First-principles data

crystal	symmetry	functional	remark	result	measured
Sr<sub>3</sub>Zn<sub>2</sub>Ga<sub>2</sub>	C2/m	r2SCAN	-	D(E<sub>F</sub>) 0.65 per eV per atom	-
CuMgP2O7	P-1	r2SCAN	-	average electron effective mass 17.00 m_0	-
Mn<sub>2</sub>AgAl<sub>3</sub>	P4/mmm	PET-OMat-S (machine-learned potential)	without LO-TO splitting	highest phonon wavenumber at q = 0 (without LO–TO splitting) 321 cm^-1	-
BaCuB<sub>2</sub>O<sub>5</sub>	C2	r²SCAN+D4	-	cell parameter a 6.473 Å; unit cell dimension b 9.147 Å; c-axis lattice parameter 3.981 Å; lattice angle β 96.15 deg	a = 6.485, b = 9.165, c = 3.971 Å (on the paper's own axes)
MAX-phase Ti<sub>2</sub>GaN	-	BEEF-vdW	-	bulk modulus B 155 GPa	bulk modulus 189 GPa (powder, synchrotron XRD in a diamond anvil cell to 50 GPa)
Ba<sub>2</sub>MnScO<sub>6</sub>	Fm-3m	r²SCAN+U	-	Mn–O nearest-neighbor distance 1.92 Å; Sc–O nearest-neighbor distance 2.11 Å; Ba–O nearest-neighbor distance 2.85 Å	-
Rb<sub>3</sub>Be<sub>2</sub>F<sub>8</sub>	R-3m	r2SCAN	-	ρλ product along the least favorable axis 120 ×10⁻¹⁶ Ω m²; transport spin polarization -100 %	-
C<sub>4</sub>H<sub>14</sub>N<sub>16</sub>O<sub>2</sub>	P-1	r²SCAN+rVV10	-	electron effective mass m<sub>n</sub>* (density of states) 18 m_0; effective conduction band density of states (300 K) 1.9e+21 cm^-3; energy distance from the lowest conduction band to the next 0.22 eV; m<sub>h</sub>* 11 m_0; m<sub>h</sub>* (DOS) 10 m_0; VB effective density of states at room temperature 8.2e+20 cm^-3	-